| compound | space group | case | experiment | theory | remark | result |
|---|---|---|---|---|---|---|
| rhombohedral PbMgSe$_{2}$ | R-3m | - | - | LDA | doubtful: it includes the strain energy of another functional's geometry | formation energy -0.87 eV atom⁻¹ |
| rhombohedral AlAsO$_{3}$ | R-3 | orbitals: Al As O | - | r²SCAN | - | exfoliation energy normalised by in-plane area 3.1 meV/Å^2; Al s-projected share of the highest occupied states of the isolated monolayer 0.0 %; monolayer VBM Al(p) fraction 0.0 %; As s-projected share of the highest occupied states of the isolated monolayer 14 %; monolayer VBM As(p) fraction 19 %; O s-projected share of the highest occupied states of the isolated monolayer 0.0 % |
| orthorhombic PdNiSi$_{2}$ | Pmn2$_{1}$ | - | - | PET-OMat-S (machine-learned potential) | - | lowest optical phonon frequency at Γ (imaginary shown as negative) 101.1 cm-1 |
| orthorhombic Li$_{6}$BeO$_{4}$ | Pban | - | - | r²SCAN | - | D$_{calc}$ 2.20 g/cm³; energy relative to competing phases 95 meV per atom; atomisation energy per atom 4.31 eV atom⁻¹ |
| BN | F-43m | +1.2% uniaxial strain along [110] | unstrained BN (F-43m): volume = 5.91 Å³/atom (diffraction) | TPSS | - | V/N 6.0 Å3/atom |
| rhombohedral In$_{3}$AlSe$_{4}$ | R3m | - | - | r2SCAN+rVV10 | - | electron effective mass m* 0.16 m₀ |
| WCoP | P4/nmm | - | - | r²SCAN | - | V/N 12.1 Å3/atom |
| RbCuNiF6 | Imma | - | - | r²SCAN | - | current spin polarization along the optimal direction 0.0 %; max. AM spin splitting 0.00 eV; average AM spin splitting 0.000 eV; E(lowest non-altermagnetic order) − E(lowest altermagnetic order) -39.1 meV per magnetic atom |